{"compound": "half-Heusler NbRuSb", "system": "-1.2% biaxial strain in the (001) plane", "method": "GGA-PBEsol", "E(ε) − E(0) [meV/atom]": 5.206, "average in-plane stress (tensile positive) [GPa]": -3.499}
{"compound": "trigonal La2Rh", "space_group": "P-3m1, #164", "method": "PET-OMat-S (machine-learned potential)", "lowest optical phonon frequency at Γ (imaginary shown as negative) [cm⁻¹]": 68.66}
{"compound": "hexagonal Y2PtSi3", "space_group": "P6/mmm, #191", "method": "r²SCAN", "ħω_p (intraband, unscreened) [eV]": 3.37, "unscreened plasma energy (minimum over polarisation directions) [eV]": 3.24, "first (lowest) plasmon energy [eV]": 15.58, "fraction of incident sunlight absorbed by an opaque specimen [%]": 51, "daylight transmittance of a 10 nm film [%]": 22, "hyperbolic spectral bandwidth Δ(ħω) [eV]": 0.00}
{"compound": "cubic Zr2CrAu", "space_group": "Fm-3m, #225", "method": "PET-OMat-S (machine-learned potential)", "polycrystalline longitudinal sound velocity [km/s]": 3.637, "speed of sound (shear waves, polycrystal) [km/s]": 1.675, "Debye temperature ΘD from the average sound velocity [K]": 212.0}
{"compound": "orthorhombic La2Y", "space_group": "Immm, #71", "method": "r²SCAN", "average Bader volume of La [Å³]": 37.4, "average Bader volume of Y [Å³]": 32.2}
{"compound": "Pm-3m SrMnO3(110) on F-43m BP(110)", "method": "r²SCAN+rVV10", "shortest nearest-neighbor distance across the interface [Å]": 1.41, "interface dipole (ID) [eV]": 0.0515}
{"compound": "orthorhombic Ni2PtNpO8", "space_group": "Cmmm, #65", "method": "r²SCAN+U", "magnetic polarization J [T]": 0.43, "spin polarization P at the Fermi energy [%]": 99}
{"compound": "rhombohedral Ag6Ga", "space_group": "R-3m, #166", "method": "r²SCAN", "ε″ (interband, 0.5 eV)": 77, "ε″ (interband, 0.75 eV)": 33, "ε″ (interband, 1 eV)": 16, "ε″ (interband, 1.25 eV)": 12, "ε″ (interband, 1.5 eV)": 7.4, "ε″ (interband, 2 eV)": 3.7}
{"compound": "orthorhombic Al5Si", "space_group": "Cmmm, #65", "method": "r²SCAN", "ħω_p (intraband, unscreened) [eV]": 11.10, "unscreened plasma energy (minimum over polarisation directions) [eV]": 10.81, "−ε1/ε2 at 633 nm": 1.2, "fraction of incident sunlight absorbed by an opaque specimen [%]": 10, "daylight transmittance of a 10 nm film [%]": 6, "hyperbolic spectral bandwidth Δ(ħω) [eV]": 0.00}
{"compound": "hexagonal Nd2OSeF2", "space_group": "P63/m, #176", "method": "r²SCAN", "me* in the ab plane [m0]": 2.3, "electron effective mass along the c axis [m0]": 0.59}
{"compound": "monoclinic C7H6N4S3", "space_group": "P21, #4", "method": "r²SCAN+rVV10", "computed band gap [eV]": 1.21}
{"compound": "triclinic In4Sn3O12", "space_group": "P1, #1", "system": "valence-band holes", "method": "HSE06 + SOC", "remark": "The holes are so heavy that they may hop rather than move in bands, which the calculation assumes", "Seebeck coefficient S at room temperature and doping concentration 1e+18 cm⁻³ [uV/K]": 765, "Seebeck coefficient S at room temperature and doping concentration 1e+19 cm⁻³ [uV/K]": 567, "Seebeck coefficient S at room temperature and doping concentration 1e+20 cm⁻³ [uV/K]": 369, "Seebeck coefficient S at room temperature and doping concentration 1e+21 cm⁻³ [uV/K]": 178}
{"compound": "PdCoO2 (01-12) (R-3m) on top of HfO2 (100) (P42/nmc)", "method": "r²SCAN+rVV10", "shortest nearest-neighbor distance across the interface [Å]": 1.95, "interface dipole (ID) [eV]": 0.625}
{"compound": "orthorhombic silver(III) oxide (Ag2O3)", "space_group": "Fdd2, #43", "system": "+1.5% uniaxial strain along [001]", "method": "HSE", "lowest optical phonon frequency at Γ (imaginary shown as negative) [cm⁻¹]": 116.3}
{"compound": "trigonal EuW18S35", "space_group": "P3m1, #156", "method": "r²SCAN+rVV10", "volumetric mass density [g/cm3]": 7.67, "decomposition energy (negative if stable) [meV/atom]": 54, "atomization energy per atom [eV/atom]": 5.74}
{"compound": "In2O3", "system": "As migration by the interstitial mechanism, bixbyite, charge +3", "method": "RPA+ on HSE06's orbitals", "remark": "this method missed its lab check", "Em (3D) [eV]": 1.63}
{"compound": "monoclinic Y2Ni2In3", "space_group": "C2/m, #12", "method": "r²SCAN", "number of electrons in occupied 5p states per In atom": 2.4, "centroid of the occupied In 5p PDOS (EF = 0) [eV]": -2.90}
{"compound": "Ba4InIr3O12", "space_group": "C2/m", "system": "(110) surface, ending in half a plane of In over Ba, O, 2 O, BaO and 2 O", "method": "r²SCAN", "WF [eV]": 3.66}
{"compound": "trigonal AgZn3ScSe5", "space_group": "P3m1, #156", "method": "r²SCAN+rVV10", "volumetric mass density [g/cm3]": 5.58, "decomposition energy (negative if stable) [meV/atom]": 6, "atomization energy per atom [eV/atom]": 3.60}
{"compound": "tetragonal FeCo3Ga4(1 0 0) surface", "space_group": "P4/mmm, #123", "system": "FeCo3-terminated, with 4 Ga beneath and, on the other side, terminated by 4 Ga, with FeCo3 beneath", "method": "r²SCAN", "γ_avg [J m-2]": 2.19, "mean direction-averaged surface stress (tensile positive) [N/m]": 2.1}
{"compound": "CaIn3", "space_group": "Pm-3m", "method": "revTPSS", "atomic volume [Å³/atom]": 24.8}
{"compound": "cubic DyCu4In", "space_group": "F-43m, #216", "method": "r²SCAN", "absorption cross section per particle volume (C_abs/V) for a small sphere immersed in water, 400 to 700 nm [μm²/μm³]": 12, "absorption cross section per particle volume (C_abs/V) for a small sphere immersed in water, 700 to 1350 nm [μm²/μm³]": 1.5}
{"compound": "Pnnm FeP2(010) on C2/m Ga2O3(100)", "method": "r²SCAN+rVV10", "work of separation per unit area [J m-2]": 0.363, "shortest nearest-neighbor distance across the interface [Å]": 1.65, "interface dipole (ID) [eV]": 1.02}
{"compound": "tetragonal In3IrAu2", "space_group": "P4/mmm, #123", "method": "HSE", "remark": "without LO-TO splitting", "ω_max(Γ) [cm⁻¹]": 161}
{"compound": "trigonal NaNiIrF6", "space_group": "P-31c, #163", "method": "r²SCAN+U", "Ni-site μ_spin magnitude (incl. SOC) [μ_B]": 1.75, "spin contribution to the total magnetic moment with SOC [μB per formula unit]": 2.00}
{"compound": "monoclinic MgCdSSe(0 1 0) surface", "space_group": "Pm, #6", "system": "14.6 Å film", "method": "SevenNet-l3i5 (machine-learned potential)", "surface formation energy [J m-2]": 0.41}
{"compound": "YMgPdAu", "space_group": "F-43m", "method": "r²SCAN", "real part of the dielectric function at 633 nm": -9.8, "optical dielectric constant (imaginary part, 633 nm)": 3.9}
{"compound": "kesterite Ag2ZnSiS4", "system": "-0.8% uniaxial strain along [110]", "method": "GGA-PBEsol", "atomic volume [Å³/atom]": 20.1}
{"compound": "rock-salt EuTe", "space_group": "Fm-3m", "method": "B3LYP", "remark": "without LO-TO splitting", "ω_max(Γ) [cm⁻¹]": 92, "measured": "EuTe (Fm-3m): highest zone-centre phonon = 110 cm⁻¹ (at 5 K, by far-infrared transmission, on a film)"}
{"compound": "cubic Rb2PtH6", "space_group": "Fm-3m, #225", "method": "r²SCAN", "Fröhlich polaron constant α of conduction electrons": 4.18, "electron polaron binding energy [meV]": 107, "polaron-renormalized electron effective mass [m0]": 1.9, "average ħω_LO [meV]": 24}
{"compound": "amorphous Al0.47B0.34Si0.19O1.48N0.08", "method": "r²SCAN+rVV10", "remark": "a learned potential made the glass", "compressional wave velocity [km/s]": 6.67, "transverse speed of sound [km/s]": 3.85}
{"compound": "tetragonal ordered Cs2Te0.5Se0.5", "space_group": "P4/mmm, #123", "method": "r²SCAN+rVV10 shifted to the HSE06 gap", "long-wavelength refractive index": 1.90, "electronic dielectric constant": 3.61, "refractive index at 589 nm": 2.01, "long-wavelength Δn": 0.005, "birefringence value (Δn) at λ = 589 nm": 0.008, "direct-transition absorption onset at α = 1 × 10⁴ cm⁻¹ [eV]": 3.16}